First-principles data

crystal  symmetry  case  expt.  functional  remark  result
Ca2ZrSi4O12  P21/m  -  -  r2SCAN  -  root-mean-square displacement of Ca along one axis at 0 K 0.051 angstrom; root-mean-square displacement of Zr along one axis at 0 K 0.034 angstrom; root-mean-square displacement of Si along one axis at 0 K 0.041 angstrom; root-mean-square displacement of O along one axis at 0 K 0.061 angstrom
Sb2Te2Se  R3m  conduction-band electrons  -  HSE06 + spin-orbit coupling  -  S at carrier concentration 1e+18 cm⁻³ and T = 600 K -185 μV/K; S at carrier concentration 1e+19 cm⁻³ and T = 600 K -245 μV/K; S at carrier concentration 1e+20 cm⁻³ and T = 600 K -134 μV/K; S at carrier concentration 1e+21 cm⁻³ and T = 600 K -89 μV/K
In0.1875Ga0.8125As/InAs on InP(110)  -  -  -  HSE06 + spin-orbit coupling  -  CBO (InAs − In0.1875Ga0.8125As) -0.048 eV; VBO (In0.1875Ga0.8125As − InAs) -0.107 eV; computed band gap E_g of In0.1875Ga0.8125As 0.530 eV; computed band gap E_g of InAs 0.375 eV
LuAgSi  P-62m  electrons  -  r2SCAN + spin-orbit coupling  The undoped crystal's own electrons and holes change the coefficient by 10 μV/K or more up to 10²⁰ per cm³ at 300 K, up to 10²¹ at 600 K and up to 10²¹ at 900 K, and the second set's often at heavier doping and lower temperature too. Those values hang on the overlap, and on giving electrons and holes the same relaxation time. r2SCAN can close a real gap. HSE06 gives these bands no gap  peak τ-scaled power factor σS²/τ at room temperature 1.0 ×10¹⁰ W/(m K² s); peak τ-scaled power factor σS²/τ at 600 K 2.8 ×10¹⁰ W/(m K² s); peak τ-scaled power factor σS²/τ at 900 K 5.0 ×10¹⁰ W/(m K² s)
intermetallic Ni14RuCu  Amm2  -  -  r2SCAN  -  formation enthalpy 0.06 eV/atom
Li4MnTi3S8  R-3m  -  -  r2SCAN  -  maximum integrated spin magnetization within an atomic sphere 4.22 μB
Te2SO7  Pmn21  -  -  r2SCAN+rVV10 shifted to the HSE06 gap  -  long-wavelength refractive index 2.02; clamped-ion dielectric permittivity ε(∞) 4.07; n(589 nm) 2.07; optical birefringence (λ → ∞) 0.024; Δn at 589 nm 0.027; Abbe value 26
lanthanum cobalt phosphide LaCo5P2  Immm  -  -  r2SCAN  -  bandwidth of hyperbolic dispersion 0.00 eV; mean interband ε″ (800–2500 nm) 44
intermetallic Nb6MoPt  I4/mmm  -  -  r2SCAN  -  B_0 204 GPa
NdCdGa  P-62m  holes  -  HSE06  -  S at carrier concentration 1e+18 cm⁻³ and T = 300 K -13 μV/K; S at carrier concentration 1e+19 cm⁻³ and T = 300 K -13 μV/K; S at carrier concentration 1e+20 cm⁻³ and T = 300 K -15 μV/K; S at carrier concentration 1e+21 cm⁻³ and T = 300 K 22 μV/K
titanium platinum gallium antimonide Ti2Pt2GaSb  I-42d  -  -  r2SCAN + spin-orbit coupling  The undoped crystal's own electrons and holes change the coefficient by 10 μV/K or more up to 10¹⁸ per cm³ at 600 K and up to 10¹⁹ at 900 K, and the second set's often at heavier doping and lower temperature too. Those values hang on the gap, and on giving electrons and holes the same relaxation time. HSE06 gives these bands a gap of 1.34 eV  undoped thermopower S at 600 K with relaxation time inversely proportional to the DOS -423 μV/K; undoped thermopower S at 900 K with relaxation time inversely proportional to the DOS -218 μV/K
HfGeO4  Cmmm  (001) plane strained biaxially by +1%  -  vdW-DF-cx  -  strain energy per atom 2.475 meV atom⁻¹; direction-averaged in-plane stress σ_ip (positive for tension) 3.873 GPa
Ga5O8H  P63mc  conduction-band electrons  -  HSE06 + spin-orbit coupling  -  S at carrier concentration 1e+18 cm⁻³ and T = 900 K -474 μV/K; S at carrier concentration 1e+19 cm⁻³ and T = 900 K -279 μV/K; S at carrier concentration 1e+20 cm⁻³ and T = 900 K -111 μV/K
intermetallic PdCu4Au  P21/m  -  -  r2SCAN  -  Pd 4d projected DOS at the Fermi level (states/eV per Pd atom) 0.22; Cu 3d projected DOS at the Fermi level (states/eV per Cu atom) 0.099; Au 5d projected DOS at the Fermi level (states/eV per Au atom) 0.066
C6H18Si2S  C2/c  -  -  r2SCAN+rVV10  -  computed E_g (direct) 5.181 eV
Tl2GeSe3  P-1  Se on Ge's site  -  HSE06  -  (2+/0) transition level above the valence band 0.55 eV; (2+/0) transition level below the conduction band 1.05 eV; (0/−) acceptor level above the valence band 0.79 eV; (0/−) acceptor level below the conduction band 0.80 eV; (−/2−) double acceptor level above the valence band 0.81 eV; (−/2−) double acceptor level below the conduction band 0.79 eV
intermetallic ThCoGa4  Cmcm  -  -  r2SCAN  -  stiffness coefficient c11 193 GPa; stiffness coefficient c12 55.3 GPa; stiffness coefficient c13 96.1 GPa; stiffness coefficient c22 187 GPa; stiffness coefficient c23 62.9 GPa; stiffness coefficient c33 174 GPa
calcium nitride Ca3N2  Ia-3  temperature: 300  -  Boltzmann equation in PET-MAD, on a structure that the potential relaxed and DFT didn't  -  κ_C/(κ_P + κ_C) at room temperature (phonon BTE, ML potential) 15.03 %; fractional four-phonon scattering rate Γ_4/Γ_tot of heat-carrying phonons at room temperature from the Boltzmann transport equation (BTE) using an ML interatomic potential 2.0 %; MLIP-BTE mean free path Λ_50 at 50% thermal conductivity accumulation at room temperature 43.9 nm; MLIP lattice thermal conductivity in the a direction at room temperature from the phonon BTE 5.48 W/(m K); κ_lat along the b axis at room temperature from the phonon Boltzmann equation with a machine-learned potential 5.48 W/(m K); c-axis lattice thermal conductivity at room temperature from the Boltzmann transport equation with a machine-learned potential 5.48 W/(m K)
strontium iridium copper antimonide Sr2Ir3CuSb4  P-4m2  -  -  r2SCAN  -  ω_p 4.11 eV; root mean square (RMS) electron velocity on the Fermi surface 5.62 ×10⁵ m/s; ρ_0λ product 16.9 ×10⁻¹⁶ Ω m²; min. plasma freq. 2.61 eV; Drude plasma energy (maximum over directions) 4.68 eV; ρ_0λ along the best axis 13.1 ×10⁻¹⁶ Ω m²
2H-MoS2  -  Se-Re pair (SeS–ReMo)  -  r2SCAN  -  (+/0) donor level above the valence band 0.80 eV; (0/−) acceptor level above the valence band 1.12 eV
MgNb2Rh3  P4/mmm  -  -  r2SCAN  -  stiffness coefficient c11 232 GPa; stiffness coefficient c12 137 GPa; stiffness coefficient c13 145 GPa; stiffness coefficient c33 245 GPa; stiffness coefficient c44 86.4 GPa; stiffness coefficient c66 56.2 GPa
Mo0.5W0.5Se2 on MoSSe  -  -  -  r2SCAN+rVV10 with HSE06 band edges  this method failed a lab check: barrier for holes  VBO (MoSSe − Mo0.5W0.5Se2) -0.160 eV
Ba3PoO6  P21/c  -  -  HSE06  -  computed lowest direct bandgap 3.47 eV; computed band-gap energy (incl. SOC) 3.32 eV; computed lowest direct bandgap including spin-orbit interaction 3.52 eV
cesium gold selenide CsAu3Se2  P-3m1  -  -  r2SCAN + spin-orbit coupling  -  relaxation-time-normalized electrical conductivity of the undoped crystal at 900 K 9.8e-05 ×10¹⁸ per Ω m s
amorphous Si24.3Al13Zr3.2O29.1N30.3  -  -  -  r2SCAN+rVV10  a learned potential made the glass  mean Z*_Al 2.81 e; mean Z*_N -2.34 e; mean Z*_O -2.01 e; mean Z*_Si 3.21 e; mean Z*_Zr 4.46 e
potassium zinc phosphide KZn4P3  R-3m  -  volume 20.19 Å³/atom (200 K, diffraction)  r2SCAN  -  volume per atom 19.9 Å³ per atom
Hf2CN4  P-3m1  -  -  HSE06  -  computed lowest direct bandgap 3.89 eV
intermetallic Mg8InGa5  I-4  -  -  r2SCAN  -  5s-projected electron count per In site in the occupied bands 1.7; DOS-weighted average of E − E_F over occupied In 5s states -5.23 eV; 5p-projected electron count per In site in the occupied bands 2.7; DOS-weighted average of E − E_F over occupied In 5p states -2.31 eV; 4s-projected electron count per Ga site in the occupied bands 1.7; DOS-weighted average of E − E_F over occupied Ga 4s states -6.00 eV
bismuth zirconium tin sulfide Bi2ZrSnS6  Cmc21  -  -  r2SCAN+rVV10  -  ρ 5.28 g/cm3; decomposition energy (negative if stable) 33 meV atom⁻¹; atomisation energy per atom 4.14 eV/atom
I4/mmm Cs2HgO2(101)/P21/m Bi2In4S9(100) stack  -  -  -  r2SCAN+rVV10  -  separation work 0.38 J m-2; d_min (film–substrate) 2.07 angstrom; interfacial dipole -2.10 eV
intermetallic SrAgGa3  I4mm  -  -  PBEsol  -  softest optical mode frequency at q = 0 (negative if unstable) 71.41 1/cm
B2 CoFe  Pm-3m  Si substituting for Fe, 1 in 16  -  r2SCAN  -  a-axis lattice constant 2.834 angstrom; average distance from the impurity site to the 8 nearest atoms 2.450 angstrom; lattice volume change on a per-atom basis -0.436 %